Calculated properties

compound	space group	functional	remark	energy of formation [eV/atom]	measured
ScGaF6	R-3	DFT (LDA)	-	-3.50	-
ZnGa2Ge2O8	Cmce, No. 64	DFT-r2SCAN	-	-1.85	-
Rb2USnS4	P2/m, No. 10	r2SCAN+rVV10	-	-1.41	-
PtIn6Ge2O9	Fm-3m, No. 225	DFT-r2SCAN	-	-1.63	-
LaFI2	R3m, No. 160	DFT-r2SCAN	doubtful: it includes the strain energy of another functional's geometry	-2.85	-
Fe3Pd4Si	I4/mmm, No. 139	OFR2	not the ground state; doubtful: it includes the strain energy of another functional's geometry	-0.10	-
SrGaN	P4/nmm, No. 129	MACE-MPA-0 (machine-learned potential)	-	-0.62	-
CrP	Pnma	DFT-r2SCAN	-	-0.57	formation enthalpy = -124.2 kJ/mol (298.15 K, chemical vapour transport equilibria)
C16H2Br2F10N4	P-1, No. 2	r2SCAN+rVV10	-	-0.61	-
CaLa2Rh	R-3m	DFT-r2SCAN	-	-0.42	-
WNb5Al2	P-4m2, No. 115	DFT-PBEsol	-	-0.16	-
Nb4FeGa	P4/mcc, No. 124	DFT-r2SCAN	-	-0.12	-